DFT results

orthorhombic Sr3Hf2O7 in Ccce, electrons as charge carriers | r2SCAN with spin–orbit coupling | thermopower S with 1e+18 carriers/cm³ at 900 K: -721 uV/K | thermopower S with 1e+19 carriers/cm³ at 900 K: -523 uV/K | thermopower S with 1e+20 carriers/cm³ at 900 K: -328 uV/K | thermopower S with 1e+21 carriers/cm³ at 900 K: -154 uV/K
monoclinic SnTe2Se6 in C2/m | r2SCAN+rVV10 and r2SCAN | mean LO phonon frequency ωLO: 20 meV
tetragonal sodium gallate in I-42d, (100) in-plane biaxial strain of -1% | DFT (LDA) | V/N: 12.2 A^3/atom; vs expt.: unstrained NaGaO2 (Pna21): volume = 13.12 Å³/atom (diffraction)
tetragonal Y2BiO2 in I4/mmm | DFT (r2SCAN) | V/N: 20.2 A^3/atom